Simulation summary

compound	space group	theory	remark	maximum zone-center phonon frequency (no LO-TO splitting) [cm-1]	observed
inverse spinel NiFe2O4	Imma	r2SCAN+U	without LO-TO splitting	701	NiFe2O4 (inverse spinel, Fd-3m): highest zone-centre phonon = 704 cm⁻¹ (single crystal, 300 K, polarized Raman spectroscopy)